Computed values

r²SCAN gives CaLa6Mg2 in C2/m a formation energy relative to the convex hull of 22 meV per atom, an energy of cohesion of 3.28 eV atom⁻¹, a DOS at EF of 0.88 per eV per atom, an unrenormalized Sommerfeld coefficient γ0 of 18.72 mJ/(mol K²) and a theoretical density of 4.79 g/cm^3.
GGA-PBEsol gives CaYSe₂ in P4/mmm a softest optical mode frequency at q = 0 (negative if unstable) of 84.55 cm-1, a mean coefficient of linear thermal expansion at T = 300 K of 13.18 ppm/K, a linear thermal expansion coefficient perpendicular to the c axis at 300 K of 13.14 ppm/K, a linear thermal expansion coefficient parallel to the c axis at 300 K of 13.25 ppm/K, a Gruneisen gamma at 300 K of 1.653 and a constant-pressure heat capacity at 300 K of 97.72 J/(mol K).
r²SCAN predicts that Na₃Pu₃TaS₈ in R3̄m has a formation energy relative to the convex hull of 53 meV per atom, an energy of cohesion of 4.72 eV atom⁻¹, a DOS at EF of 0.48 per eV per atom, an unrenormalized Sommerfeld coefficient γ0 of 17.1 mJ/(mol K²), a theoretical density of 5.65 g/cm^3 and an E_form (SOC) of -1.729 eV atom⁻¹.
PBEsol+DMFT predicts that NiPt₃S₄ in Fmmm has an electronic specific-heat coefficient γ of 6.416 mJ/(mol K²).
r²SCAN gives La₂Rh₄SnSb₃ in P4̄m2 a formation energy relative to the convex hull of 0.0 meV per atom, an energy of cohesion of 4.98 eV atom⁻¹, a DOS at EF of 0.52 per eV per atom, an unrenormalized Sommerfeld coefficient γ0 of 12.3 mJ/(mol K²), a theoretical density of 8.97 g/cm^3 and an E_form (SOC) of -0.927 eV atom⁻¹.
r²SCAN predicts that NiAu₃ in I4/mmm has a formation energy relative to the convex hull of 97 meV per atom, an energy of cohesion of 3.63 eV atom⁻¹, a DOS at EF of 0.39 per eV per atom, an unrenormalized Sommerfeld coefficient γ0 of 3.68 mJ/(mol K²), a theoretical density of 17.02 g/cm^3 and an E_form (SOC) of 0.079 eV atom⁻¹.
r²SCAN predicts that BaRhIrO₆ in P312 has a formation energy relative to the convex hull of 36 meV per atom, an energy of cohesion of 4.90 eV atom⁻¹, a DOS at EF of 0.31 per eV per atom, an unrenormalized Sommerfeld coefficient γ0 of 6.66 mJ/(mol K²), a theoretical density of 6.54 g/cm^3 and an E_form (SOC) of -1.411 eV atom⁻¹.
r²SCAN predicts that TbCuS₂ in P2₁/c has a lattice vibrational entropy at 50 K of 15.2 J/(mol K), a lattice vibrational entropy at 100 K of 45.2 J/(mol K), a lattice vibrational entropy at 200 K of 96.4 J/(mol K), a lattice vibrational entropy at 298 K of 132.0 J/(mol K), a lattice vibrational entropy at 600 K of 198.8 J/(mol K) and a lattice vibrational entropy at 1000 K of 249.2 J/(mol K).
r²SCAN predicts that FeNi₆Pd₂ in C2/m has a formation energy relative to the convex hull of 50 meV per atom, an energy of cohesion of 4.56 eV atom⁻¹, a DOS at EF of 0.77 per eV per atom, an unrenormalized Sommerfeld coefficient γ0 of 16.29 mJ/(mol K²) and a theoretical density of 9.74 g/cm^3.
r²SCAN predicts that a-Cu₂₀Nb₁₅Ni₂₀Ti₃₀Zr₁₅ (remark: a learned potential made the glass) has a vibrational entropy S_vib at 300 K of 4.10 k_B per atom and a zero-point energy (ZPE) of 30.7 meV per atom.
r²SCAN predicts that CsCoOsP₂ in I4̄m2 has a formation energy relative to the convex hull of 0.0 meV per atom, an energy of cohesion of 4.64 eV atom⁻¹, a DOS at EF of 0.30 per eV per atom, an unrenormalized Sommerfeld coefficient γ0 of 3.55 mJ/(mol K²), a theoretical density of 6.87 g/cm^3 and an E_form (SOC) of -0.565 eV atom⁻¹.
r²SCAN predicts that Y₄IrAg₃ in P4/mmm has a formation energy relative to the convex hull of 27 meV per atom, an energy of cohesion of 4.49 eV atom⁻¹, a DOS at EF of 0.67 per eV per atom, an unrenormalized Sommerfeld coefficient γ0 of 12.72 mJ/(mol K²), a theoretical density of 7.95 g/cm^3 and an E_form (SOC) of -0.461 eV atom⁻¹.
r²SCAN predicts that EuAcMg₂ in P4/mmm has a formation energy relative to the convex hull of 15 meV per atom, an energy of cohesion of 2.38 eV atom⁻¹, a DOS at EF of 0.71 per eV per atom, an unrenormalized Sommerfeld coefficient γ0 of 6.64 mJ/(mol K²), a theoretical density of 5.19 g/cm^3 and an E_form (SOC) of -0.101 eV atom⁻¹.
r²SCAN predicts that Fe₄Ni₁₅As in P4/mmm has a formation energy relative to the convex hull of 16 meV per atom, an energy of cohesion of 4.69 eV atom⁻¹, a DOS at EF of 0.63 per eV per atom, an unrenormalized Sommerfeld coefficient γ0 of 29.6 mJ/(mol K²) and a theoretical density of 8.94 g/cm^3.
PBEsol+DMFT gives LaMnNP in P4/nmm (+1.5% biaxial strain in the (001) plane) an electronic specific-heat coefficient γ of 14.348 mJ/(mol K²).
PBEsol+DMFT predicts that ordered NiS₀.₅Se₀.₅ in P4̄m2 (on the lattice of Pt2SSe) has an electronic specific-heat coefficient γ of 23.08 mJ/(mol K²).
r²SCAN gives VW₄Cr₃ in P4/mmm a formation energy relative to the convex hull of 132 meV per atom, an energy of cohesion of 5.79 eV atom⁻¹, a DOS at EF of 0.54 per eV per atom, an unrenormalized Sommerfeld coefficient γ0 of 10.24 mJ/(mol K²), a theoretical density of 14.12 g/cm^3 and an E_form (SOC) of 0.090 eV atom⁻¹.
r²SCAN, harmonic, at constant volume predicts that ZrGaSi in Cmcm has a molar heat capacity at constant volume at 298 K (harmonic, r²SCAN) of 68.1 J/(mol K).
PBEsol+DMFT predicts that Sn₃NbGa₂N₂ in P3m1 has an electronic specific-heat coefficient γ of 8.064 mJ/(mol K²).
r²SCAN predicts that Zr₃TaPd₁₂ in P4/mmm has a formation energy relative to the convex hull of 71 meV per atom, an energy of cohesion of 5.32 eV atom⁻¹, a DOS at EF of 0.54 per eV per atom, an unrenormalized Sommerfeld coefficient γ0 of 20.5 mJ/(mol K²), a theoretical density of 11.37 g/cm^3 and an E_form (SOC) of -0.685 eV atom⁻¹.
r²SCAN gives LaIr2B2 in Fddd a heat capacity Cv at 50 K of 31.0 J/(mol K), a heat capacity Cv at 100 K of 60.5 J/(mol K), a heat capacity Cv at 200 K of 88.5 J/(mol K), a heat capacity Cv at 298 K of 103.0 J/(mol K), a heat capacity Cv at 600 K of 118.0 J/(mol K) and a heat capacity Cv at 1000 K of 122.0 J/(mol K).
PBEsol+DMFT predicts that NiSbO₄ in I4₁md has an electronic specific-heat coefficient γ of 24.948 mJ/(mol K²).
r²SCAN predicts that tetragonal Pt₃Al in P4/mbm has a formation energy relative to the convex hull of 0.0 meV per atom, an energy of cohesion of 5.89 eV atom⁻¹, a DOS at EF of 0.51 per eV per atom, an unrenormalized Sommerfeld coefficient γ0 of 4.84 mJ/(mol K²), a theoretical density of 17.23 g/cm^3 and an E_form (SOC) of -0.706 eV atom⁻¹. Measurements on Pt3Al (P4/mbm) find a formation enthalpy of -0.7255 eV/atom (quoted from the de Boer 1988 and Pretorius 1991 compilations). Measurements on Pt3Al (phase not stated) find a density of 17.453 g/cm³ (X-ray).
GGA-PBEsol predicts that Sn2GeSiO8 in C2/m has a softest optical mode frequency at q = 0 (negative if unstable) of 121.3 cm-1, a one-third of the trace of the high-frequency dielectric tensor of 4.350, a mean coefficient of linear thermal expansion at T = 300 K of 4.577 ppm/K, a Gruneisen gamma at 300 K of 1.075, a constant-pressure heat capacity at 300 K of 212.6 J/(mol K) and a standard entropy at 298.15 K of 182.0 J/(mol K).
PET-OMAD-S (machine-learned potential) gives RuTi₂ in I4/mmm a standard entropy at 298.15 K of 82.20 J/(mol K).
PBEsol, harmonic, at constant volume gives BaPr₂Cu₂ in Cmmm (element: Ba) a constant-volume heat capacity at 298 K (PBEsol, harmonic approximation) of 122.5 J/(mol K).
PBEsol+DMFT gives the Ni₃AuSb₈(0001) surface in R3̄ (3.6 Å film) an electronic specific-heat coefficient γ of 26.82 mJ/(mol K²).
PBEsol+DMFT predicts that TiCu₂Ir in Fm3̄m has an electronic specific-heat coefficient γ of 19.012 mJ/(mol K²).
PBEsol+DMFT gives Cu₂RhAl₃ in P4/mmm an electronic specific-heat coefficient γ of 5.376 mJ/(mol K²).
r²SCAN gives ScMnSi2 in Pbam a formation energy relative to the convex hull of 7 meV per atom, an energy of cohesion of 4.74 eV atom⁻¹, a DOS at EF of 0.29 per eV per atom, an unrenormalized Sommerfeld coefficient γ0 of 2.72 mJ/(mol K²) and a theoretical density of 4.36 g/cm^3.
r²SCAN, harmonic, at constant volume gives Ba₂ZnAs₂ in Ibam a molar heat capacity at constant volume at 298 K (harmonic, r²SCAN) of 121.5 J/(mol K).
r²SCAN+rVV10 gives non-crystalline Zr₀.₃₅Ta₀.₂₈Nb₀.₂₇Ge₀.₁O₂.₂₇₅ (remark: a learned potential made the glass) a vibrational entropy S_vib at 300 K of 2.32 k_B per atom and a zero-point energy (ZPE) of 71.6 meV per atom.